Simulation summary

[PBEsol+DMFT] As1 Cr1 S2 in C2/m, lattice fixed to that of CrSbS2: calculated bandgap energy = 0.00 eV
[hybrid DFT (HSE06)] Ga1 Na1 S1 Te1 in I2_12_12_1: calculated min. direct gap = 3.01 eV, calculated E_g^SOC = 2.90 eV, calculated SOC-corrected minimum direct gap = 2.90 eV
[a study of an altermagnet's splitting in HSE06 (with r²SCAN+U's k-mesh correction)] nickel cobalt fluoride NiCo3F12 in C2/c (remark: from a coarse k-mesh): mean AM spin splitting at the HSE06 level = 0.023 eV
[DFT (r2SCAN)] intermetallic Ru5Ir4 in R-3m: formation energy from the elements = -0.02 eV/atom
[DFT (LDA)] intermetallic NbNi4 in I4/m: N(E) within ~0.2 eV of E_F = 1.112 states/eV per atom
[r²SCAN+rVV10] barium manganese telluride Ba2MnTe3 in Cmcm: formation energy from the elements = -1.56 eV/atom
[DFT (r2SCAN)] AgAlSe2 (silver aluminium diselenide) in Cm: calculated bandgap energy = 0.00 eV [observed: AgAlSe2 (I-42d): band gap = 2.55 eV]
[DFT (PBEsol)] intermetallic TaV4Mo5 in P4/mmm, (101) surface, 9.0 Å thick: WF = 4.03 eV
[r²SCAN+rVV10] Rb2La2US6 in C2/m: 4p-projected electron count per Rb site in the occupied bands = 6.0, mean energy of the filled rubidium 4p states measured from the valence band edge = -11.14 eV, 5d-projected electron count per La site in the occupied bands = 1.7, 4f-projected electron count per La site in the occupied bands = 0.2, mean energy of the filled lanthanum 4f states measured from the valence band edge = -1.99 eV, 6d-projected electron count per U site in the occupied bands = 2.3
[r²SCAN+U+rVV10] sodium iron iodide NaFeI4 in I-4: electric field gradient (EFG) V_zz at iodine nuclei = 31.6 ×10²¹ V/m², iodine electric field gradient (EFG) asymmetry parameter = 0.19, magnitude of e²qQ/h at the I site = 525 MHz, highest nuclear quadrupole resonance frequency of iodine = 156 MHz
[DFT (r2SCAN)] CaWO4 (calcium wolframate) in Cmc2_1: refractive index for light polarized along the a axis = 2.276, refractive index for polarisation parallel to the b-axis = 2.120, refractive index for polarisation parallel to the c-axis = 2.120 [observed: CaWO4 (I41/a): refractive index = 1.918 (powder, at 589 nm, in the basal plane, grain immersion in white light); CaWO4 (scheelite, I41/a): refractive index = 1.9345 (single crystal, at 589 nm, along c)]
[vdW-DF2] Br1 I1 O2 Sc2 in C2/m (remark: doubtful): electron effective mass = 2.35 m0